First-principles data

B2 LuIr by PET-OMat (a learned potential that was trained on PBE), at its own relaxed structure and not DFT's → heat of formation -1.0 eV atom⁻¹; vs lab value: formation enthalpy = -171 kJ/mol (298 K, high temperature calorimetry)
huebnerite MnWO4 by r2SCAN+U → rigidity modulus 55 GPa, Young's modulus 145 GPa
PSe [C2/m] by r2SCAN+rVV10 → energy separation ΔE to the next valence band 1.34 eV
Ba2Cu4InGe3 [P-4m2] by DFT-r2SCAN → Re(ε) at 633 nm -5.8, Im(ε) at 633 nm 12
La3Pd4Ga2 [C2/m] by DFT-r2SCAN → intensity reflection coefficient at 450 nm 42 %, intensity reflection coefficient at 550 nm 49 %, intensity reflection coefficient at 633 nm 57 %, intensity reflection coefficient at 650 nm 59 %
antimony(0001)/zinc oxide (11−20) interface by r2SCAN+rVV10 with HSE06 band edges → Schottky barrier Φn 0.53 eV
Fm-3m NiSi2(111) on I4/mmm VNi3(112) by r2SCAN+rVV10 → interface separation energy 3.84 J/m², shortest interatomic distance across the interface 2.13 Å, contact potential difference Φ(NiSi2) − Φ(VNi3) -0.580 eV
Rb2MgHgF6 [Fm-3m] by DFT-r2SCAN → B0 68 GPa
cubic CdS [F-43m] by DFT-PBEsol → average κL at room temperature 15.60 W/m-K, directionally averaged lattice thermal conductivity at room temperature without isotope scattering 16.44 W/m-K; vs lab value: CdS (P63mc): thermal conductivity = 16 W/(m K) (300 K)
BaCuF5 [Immm] by DFT-HSE06 → calculated electronic band gap 2.5 eV
Y7AsP5 [Cmcm] by DFT-r2SCAN → average volume per atom 24 A^3/atom
ScMnCoB2 [I-4m2] by DFT-r2SCAN → volume-normalized absorption cross section of a small nanosphere in water (400–700 nm) 14 μm²/μm³, volume-normalized absorption cross section of a small nanosphere in water (700–1350 nm) 4.9 μm²/μm³